monoclinic ZnCrPa2O8 [C2/m] was studied in r2SCAN meta-GGA, where its average net Bader charge per Zn atom equals 1.36 e, its average net Bader charge per Cr atom equals 2.09 e, its average net Bader charge per Pa atom equals 3.00 e and its average net Bader charge per O atom equals -1.18 e. feldspar-type SrGa2Si2O8 was studied in r2SCAN meta-GGA, where its dimensionless Fröhlich coupling strength for electrons equals 3.27, its electron polaron binding energy Ep equals 155 meV, its electron effective mass including polaronic renormalisation equals 0.94 m0 and its averaged LO-phonon energy ELO equals 45 meV. monoclinic Ba4PdN [C2/m] was studied in r²SCAN+rVV10, where its Vzz(N) equals -1.45 ×10²¹ V/m², its N-site field-gradient asymmetry parameter equals 0.23, its magnitude of the N quadrupole coupling constant equals 0.715 MHz and its highest N NQR frequency equals 0.577 MHz. Sr2SnO4 [Pbam] (at 600 K) was studied in r2SCAN meta-GGA, where its grain-interior phonon thermal conductivity parallel to a at 100 nm grain size equals 2.6 W/mK, its lattice thermal conductivity along the b axis within a single 100 nm grain equals 2.9 W/mK and its κL along c in a single 100 nm grain equals 4.2 W/mK. Within r2SCAN meta-GGA, cubic Sc4C3 [I-43d] is found to have a heat capacity per unit mass at 300 K of 0.645 J g⁻¹ K⁻¹. When NaH2PO4·H2O (Pna21) is measured, the refractive index is 1.456. When NaPO3(H2O)2 (triclinic) is measured, the size of the birefringence is 0.009 (at 589 nm). Within r²SCAN shifted to the HSE06 gap, NaH2PO4·H2O [Pna21] is found to have a static refractive index n(0) of 1.48, a high-frequency dielectric constant ε∞ of 2.20, a real part of the complex refractive index at 589 nm of 1.49, a birefringence Δn at long wavelengths of 0.038, a refractive-index anisotropy at 589 nm of 0.039 and a V-number of 86. orthorhombic TiW3 [Immm] was studied in r2SCAN meta-GGA, where its ωp (E ∥ a) equals 6.3 eV, its ωp (E ∥ b) equals 6.0 eV and its ħω_p,c equals 4.8 eV. Measurements on InP (F-43m) find a refractive index of 3.1 and a refractive index of 3.45 (at the band-gap energy). WZ InP was studied in r2SCAN meta-GGA, where its ordinary refractive index equals 3.031 and its n (E ∥ c) equals 3.073. N-type conduction in trigonal Na2GeTeO6 [P-31c] was studied in r²SCAN + spin-orbit coupling, where its thermoelectric power at 600 K and a carrier density of 1e+18 cm⁻³ equals -490 uV/K, its thermoelectric power at 600 K and a carrier density of 1e+19 cm⁻³ equals -295 uV/K and its thermoelectric power at 600 K and a carrier density of 1e+20 cm⁻³ equals -125 uV/K. Within r2SCAN meta-GGA, triclinic LaMnFeCrN4 [P1] is found to have a ΔHf of -0.79 eV/atom. Within r2SCAN meta-GGA, orthorhombic CaEuAu2Ge2 [Imm2] is found to have a μ0M of 0.64 T and a DOS spin polarization at EF of 54 %. Within r²SCAN + spin-orbit coupling, n-type conduction in monoclinic RhSi [P21/c] (remark: The undoped crystal's own electrons and holes change the coefficient by 10 μV/K or more up to 10²¹ per cm³ at 300 K, up to 10²¹ at 600 K and up to 10²¹ at 900 K, and the second set's often at heavier doping and lower temperature too. Those values hang on the overlap, and on giving electrons and holes the same relaxation time. HSE06 gives these bands no gap) is found to have a thermoelectric power at 900 K and a carrier density of 1e+18 cm⁻³ of -20 uV/K, a thermoelectric power at 900 K and a carrier density of 1e+19 cm⁻³ of -21 uV/K, a thermoelectric power at 900 K and a carrier density of 1e+20 cm⁻³ of -26 uV/K and a thermoelectric power at 900 K and a carrier density of 1e+21 cm⁻³ of -61 uV/K. Within r2SCAN meta-GGA, tetragonal YTaSi [I4/mmm] is found to have an average net Bader charge per Y atom of 1.52 e, an average net Bader charge per Ta atom of 0.38 e and an average net Bader charge per Si atom of -1.90 e. Within HSE06 hybrid DFT, tetragonal KAgTlAlS4 [I-4] is found to have a theoretical energy gap of 2.24 eV. Within r2SCAN meta-GGA, rhombohedral Sr2Cu3Sn [R-3m] is found to have a ΔHf of -0.10 eV/atom. Within r²SCAN+rVV10 shifted to the HSE06 gap, monoclinic C6H6Br2O3 [C2/c] is found to have a refractive index at 589 nm for light polarized along b of 1.75, a refractive index at 589 nm for light polarized at 45° to a of 1.78 and a principal index of refraction at λ = 589 nm with vibration direction 15° from c of 1.96. single-layer GaS/Co(0001) was studied in r²SCAN+rVV10, where its unrelaxed interfacial cleavage energy equals 0.858 J m-2, its monolayer–substrate separation equals 2.255 Å, its contact work function equals 5.095 eV and its vacuum level shift on adding the 2D layer equals -0.920 eV. tetragonal MoRh2Al [I4/mmm] was studied in DFT (PBEsol), where its magnetization M equals 0.05 μ_B/atom. cubic Li4(BH4)(NH2)3 [I213] was studied in HSE06 hybrid DFT, where its theoretical lowest direct bandgap equals 5.30 eV and its theoretical Eg^SOC equals 5.23 eV. Within r2SCAN meta-GGA, rhombohedral Na3MnCr3S8 [R-3m] is found to have an E_above_hull of 0.0 meV atom⁻¹, a crystal binding energy relative to isolated atoms of 3.88 eV/atom and a mass per unit volume of 3.16 g/cm³. Within r2SCAN meta-GGA, monoclinic Al3O4F [Cc] is found to have a u_rms(F) along a at 298 K of 0.071 Å, a root-mean-square displacement of fluorine atoms along b at 298 K of 0.070 Å and a u_rms,∥c(F, 298 K) of 0.077 Å. monoclinic Ac2Te3O12 [C2/c] was studied in HSE06 hybrid DFT, where its mean atomic volume equals 16.4 A^3/atom. orthorhombic Al2In2SbTe3 [Imm2] was studied in DFT (PBEsol), where its ΔHf equals -0.19 eV/atom. In experiments on NbC (Fm-3m), the resistivity is 34 μΩ cm (NaCl type). Within DFT (PBEsol), B1 NbC is found to have an intrinsic resistivity at 300 K of 17.6 μΩ·cm.